Calculated properties

Q: What does SevenNet-0 (machine-learned potential) give for cubic cesium auride (No. 225)?
A: The volume is 53 Å^3/atom.
As measured, CsAu (Pm-3m) has a volume of 38.71 Å³/atom (diffraction).

Q: What does DFT-r2SCAN give for In5GaAsPSb4 (Cm) (+0.5% uniaxial strain along [100])?
A: The volume is 31 Å^3/atom.

Q: What does SG4 give for AgPd (P4/mmm) (3 + 3 superlattice)?
A: The volume is 16 Å^3/atom.

Q: What does r2SCAN+rVV10 give for rhombohedral Au2Sb3 (No. 166)?
A: The volume is 24 Å^3/atom.